Calculated properties

crystal & case & experiment & theory & result \\
\hline
gamma0-Li$_{2}$MgO$_{4}$Si & - & - & r2SCAN & ΔH$_{f}$ -2.8 eV atom⁻¹ \\
Ga-I & +0.5% axial strain in the [100] direction & unstrained Ga (Cmce): volume 19.59 Å³/atom (diffraction) & revPBE+D3(BJ) & mean atomic volume 19 Å^3/atom \\